Calculated properties

HfGe2O6 (C2/c), p-type conduction by HSE06 + spin-orbit coupling -> thermopower S with 1e+18 carriers/cm³ at 900 K 835 μV K⁻¹, thermopower S with 1e+19 carriers/cm³ at 900 K 636 μV K⁻¹, thermopower S with 1e+20 carriers/cm³ at 900 K 438 μV K⁻¹, thermopower S with 1e+21 carriers/cm³ at 900 K 243 μV K⁻¹
delafossite silver aluminum oxide (R-3m) by GGA-PBEsol -> atomic volume 11 A^3/atom [observed: AgAlO2 (P63/mmc): volume = 11.09 Å³/atom (diffraction)]
cubic BZO by GGA-PBEsol -> conduction-band effective mass 0.48 m_e
PtSn4 (Ccce), +2.25% shear strain between [010] and [001] by HSE12s -> calculated E_gap 0.0 eV [observed: unstrained PtSn4 (orthorhombic PtSn4 type, Ccce): band gap = 0 eV (metallic, no gap)]